Computed values

Calculations on Ni5Cu7 (C2/m) with r²SCAN yield a plasma frequency of 2.81 eV, an rms Fermi velocity ⟨v_F²⟩^(1/2) of 2.17 ×10⁵ m/s, an electrical resistivity times electron MFP of 15.9 ×10⁻¹⁶ Ω m², a minimum unscreened plasma frequency of 2.53 eV, a largest principal plasma frequency of 2.98 eV and a figure of merit ρλ along the optimal transport axis of 14.9 ×10⁻¹⁶ Ω m².
With r2SCAN+rVV10, we obtain for RbCdAuS2 (Pcca, no. 54) a volume per atom of 27 A^3/atom. In the lab, RbCdAuS2 (Pcca) shows a volume of 27.03 Å³/atom (diffraction).
With r2SCAN + spin-orbit coupling, we obtain for VFe6Co (P4/mmm, no. 123) a spin magnetization of 1.86 T.
Calculations on CmIrO4 (P2_1/c, no. 14) with r²SCAN yield an E_form (SOC) of -1.992 eV/atom.
With r2SCAN+rVV10, we obtain for Sr2YbAsCl3 (P4/mmm, no. 123) a ΔH_f of -2.3 eV/atom.
Calculations on the (101) face of TaPt2Be (P4/mmm, no. 123) with r²SCAN yield a vacuum work function of 4.8 eV.
With r²SCAN, we obtain for YbNi2 (Fd-3m, no. 227) a bulk modulus B_0 of 119 GPa.
With r²SCAN, we obtain for the (10-11) surface of ZrAg2 (P6/mmm) a vacuum work function of 4.0 eV.
Calculations on Mn6GaGe (P4/mmm) (-2% biaxial strain in the (100) plane) with r²SCAN yield a magnetic moment per atom of 0.4 μ_B/atom.
Calculations on YAlGe (Cmcm) with r²SCAN yield a bulk modulus B_0 of 88 GPa.
Calculations on N incorporated on the O sublattice in CsSb(PO4)2 (P-3, no. 147) (Wyckoff site 6g, x = 0.06, y = 0.35, z = 0.37, growth conditions minimizing the defect's E_form) with r2SCAN with HSE06 band edges yield an E_form at the VBM (q = +1) of 3.14 eV, an E_form at the VBM (q = 0) of 3.72 eV and an E_form at the VBM (q = -1) of 6.31 eV.
Calculations on niobium(110) (Im-3m)/strontium tungstate (001) (I4_1/a), coincidence cell 4 with r2SCAN+rVV10 (remark: this method failed a lab check: work of separation) yield a work of separation W_sep of 1.55 J/m2.
Calculations on ZrTi3Rh2 (P4mm, no. 99) with r²SCAN yield a reflectivity (450 nm) of 56 %, a reflectivity (550 nm) of 63 %, a reflectivity (633 nm) of 60 % and a reflectivity (650 nm) of 60 %.
Calculations on RaMgPH (P3m1, no. 156) (under biaxial strain of +1% in the (0001) plane) with HSE yield a lowest Γ-point phonon frequency excluding acoustic modes (imaginary reported as negative) of 119.0 cm^-1.
Calculations on LaGaSn2 (P4/mmm) with r²SCAN yield an elastic shear modulus of 35.7 GPa, an E of 89.4 GPa, a Poisson ratio of 0.25, a density of 7.18 g/cm3, a B of 60.4 GPa and a universal anisotropy index A^U of 0.19.
With r²SCAN, we obtain for Tm2Si2O7 (C2/m) a √⟨u_a²⟩ of O at 298 K of 0.080 Å, a b-axis RMS displacement of O at 298 K of 0.094 Å and a u_rms of O along c at 298 K of 0.086 Å.